Calculated properties

TaMoS₃Se (P3m1, #156)
functional: rVV10
lowest ω_opt(Γ) (< 0 if imaginary): 22.17 1/cm

ZnGe(SO₄)₃ (R3c, #161), (112̄0)-oriented surface
functional: r2SCAN meta-GGA
surface formation energy: 0.6 J m⁻²

SrGaAlS₄ (P4/nbm, #125)
functional: vdW-DF3-opt1
mean atomic volume: 23 Å³/atom

calcite-type NiCO₃
functional: HSE06+D3
remark: D3 may have made this false
spin moment at the Ni site: 1.74 μB
observed: ordered moment = 1.9 μB (for Ni, at 4.5 K, by neutron diffraction, on a powder)

Ca5Au4Mg (P4/mmm), +2.4% uniaxial strain along [001]
functional: SOGGA
mean atomic volume: 24 Å³/atom

LiNb3O8 (C2/c), electrons
functional: r2SCAN with spin–orbit coupling
maximum S²σ/τ at room temperature: 11 ×10¹⁰ W/(m K² s)
maximum S²σ/τ at 600 K: 21 ×10¹⁰ W/(m K² s)
maximum S²σ/τ at 900 K: 25 ×10¹⁰ W/(m K² s)

Pb₂STe (Amm2, #38)
functional: B3LYP
computed minimum vertical band gap: 1.542 eV

La₂Mg₃Sn₄ (Cmce, #64)
functional: r2SCAN meta-GGA
density of states at the Fermi energy including spin-orbit interaction: 0.40 per eV per atom

Zr₄Co₅Ag₃Sn₄ (P4̄3m, #215)
functional: MS2
density of states within about 0.4 eV of the Fermi energy: 0.480 states/eV per atom
spin polarisation in the vicinity of the Fermi level: -31.51 %
maximum local spin moment: 1.549 μB

Mg₂InNpO₆ (R3, #146)
functional: r2SCAN meta-GGA
formation enthalpy: -2.8 eV per atom

V₂AlC (R3m, #160), (112̄0)-oriented surface, t_film = 4.3 Å
functional: r2SCAN+D3(BJ)-ATM
surface formation energy: 3.0 J m⁻²

SrMg₂InSn (I4mm, #107), (100)-oriented surface, t_film = 11.7 Å
functional: r2SCAN meta-GGA
density of states within about 0.2 eV of the Fermi energy: 0.274 states/eV per atom

WCu₂Ag (P4/mmm, #123), at the lattice parameters of WPd₂Ag
functional: GGA-PBEsol
density of states within about 0.2 eV of the Fermi energy: 0.587 states/eV per atom
⟨vF⟩: 4.528 10⁵ m/s
unscreened plasma energy averaged over polarisation directions: 5.477 eV
bare in-plane plasma frequency ωp,ab: 6.098 eV
ħω_p,c: 3.954 eV
directionally averaged resistivity–mean free path product: 10.70 10⁻¹⁶ Ω m²

Ce₅AgSn₃ (P6₃/mcm, #193)
functional: r2SCAN meta-GGA
zz component of the Ag electric-field-gradient tensor in its principal axis system: -1.68 ×10²¹ V/m²
electric field gradient asymmetry η at the silver nucleus: 0.00

NbS₃ (P2₁/m, #11)
functional: r2SCAN+rVV10
reflection dip wavelength λ_dip: 450 nm
reflectance at the dip minimum: 27 %

MoNiAl₄ (F222, #22)
functional: r2SCAN meta-GGA
formation enthalpy: -0.4 eV per atom

Ba₄GaNbO₈ (P2₁/c, #14)
functional: r2SCAN meta-GGA
per-atom electron population of the occupied Ba(5p) states: 5.9
centre of gravity of the occupied Ba 5p states with respect to the top of the valence band: -10.45 eV
per-atom electron population of the occupied Ga(4s) states: 0.5
centre of gravity of the occupied Ga 4s states with respect to the top of the valence band: -4.68 eV
per-atom electron population of the occupied Ga(4p) states: 0.9
centre of gravity of the occupied Ga 4p states with respect to the top of the valence band: -2.25 eV

Ca2Os3B5 (C2)
functional: r2SCAN meta-GGA
bulk modulus B: 162 GPa

Ti₂Mn₂Ir₂GaGe (P4̄m2, #115)
functional: r2SCAN meta-GGA
zz component of the Mn electric-field-gradient tensor in its principal axis system: 2.70 ×10²¹ V/m²
electric field gradient asymmetry η at the manganese nucleus: 0.31
absolute value of eQV_zz/h at the manganese nucleus: 21.5 MHz
maximum manganese nuclear quadrupole resonance (NQR) frequency: 6.33 MHz
zz component of the Ga electric-field-gradient tensor in its principal axis system: 2.25 ×10²¹ V/m²
electric field gradient asymmetry η at the gallium nucleus: 0.00

C8H4O4Sn (C2)
functional: r2SCAN+rVV10
second-order elastic constant C44: 10.4 GPa
second-order elastic constant C55: 8.4 GPa
second-order elastic constant C66: 8.3 GPa
second-order elastic constant C15: 4.1 GPa
second-order elastic constant C25: -0.6 GPa
second-order elastic constant C35: -0.2 GPa

ScPO₄(110)/BaSnO₃(100) interface
functional: r2SCAN+rVV10
ideal work of separation (W_sep): 0.95 J m⁻²
minimum atom–atom distance between film and substrate: 2.02 Å
interface dipole (ID): 1.53 eV

hydrogen interstitial at the interface between TiN(001) and In₀.₅Ga₀.₅As(001), areal density 1.44 × 10¹⁴ cm⁻²
functional: r2SCAN meta-GGA
remark: the Fermi level reaches a band edge; an idealized interface; this method failed its lab check on Si and Ge
Schottky barrier height for electrons, φBn: 0.02 eV
p-type Schottky barrier height: 0.27 eV

MgIrRuFeC (Pmmm, #47)
functional: GGA-PBEsol
remark: not the ground state
mean atomic volume: 12 Å³/atom

Cu₂ReCl₆ (R3̄, #148)
functional: r2SCAN+rVV10
electron effective mass in the ab plane: 2.4 m₀
c-axis electron effective mass: 5.6 m₀

NbWIrO₉ (P3, #143), chlorine at the oxygen position (Cl_O) (next to 1 Ir and 1 W), site fraction 1/27
functional: HSE06 hybrid DFT
remark: doubtful: the cell isn't fully relaxed
substitutional energy: -1.0 eV

crystalline Cu3Mo on amorphous Al2O3 with 2 O/nm² between them
functional: r2SCAN with HSE06 band edges
remark: a learned potential made the glass; doubtful
φBp: 3.77 eV

Li₂NiTiO₄ (P2/m, #10)
functional: a learned potential, harmonic, on a structure that the potential relaxed and DFT didn't
minimum optical mode frequency at Γ from a machine-learning force field (MLFF, imaginary modes negative): 57 1/cm
ML-potential frequency of the top Gamma-point phonon excluding the LO shift: 645 1/cm
lowest phonon frequency at cell-doubling wavevectors from a machine-learning potential (negative if imaginary): 49 1/cm
most negative phonon frequency (MLIP, 0 if no imaginary modes): 0 1/cm
upper limit of the phonon spectrum predicted by an ML potential: 742 1/cm
⟨ωph⟩ (ML potential): 372 1/cm

VTeSe (C2/m)
functional: r2SCAN+rVV10
magnitude of the V spin magnetic moment with spin-orbit coupling: 1.40 μB
magnitude of the Te spin magnetic moment with spin-orbit coupling: 0.15 μB

InAlS3 (Cmc21), holes
functional: r2SCAN with spin–orbit coupling
absolute Seebeck coefficient S(T = 600 K) at doping level N = 1e+18 cm⁻³: 703 μV K⁻¹
absolute Seebeck coefficient S(T = 600 K) at doping level N = 1e+19 cm⁻³: 505 μV K⁻¹
absolute Seebeck coefficient S(T = 600 K) at doping level N = 1e+20 cm⁻³: 311 μV K⁻¹
absolute Seebeck coefficient S(T = 600 K) at doping level N = 1e+21 cm⁻³: 136 μV K⁻¹

Er2RuIr3 (P63/mmc)
functional: r2SCAN meta-GGA
bulk modulus B: 214 GPa

KLiPa2S5 (I4/mcm)
functional: r2SCAN meta-GGA
formation enthalpy: -1.8 eV per atom

NdPt₅ (P6/mmm, #191)
functional: r2SCAN meta-GGA
root-mean-square Fermi velocity: 0.55 ×10⁶ m/s
Allen–Dynes logarithmically averaged phonon energy: 8.9 meV
Allen–Dynes root-mean-square phonon frequency ω2: 11 meV
λ⟨ω²⟩: 65 meV²
median phonon energy weighted by α²F(ω)/ω: 8.7 meV
high-energy cut-off of the phonon spectrum: 30 meV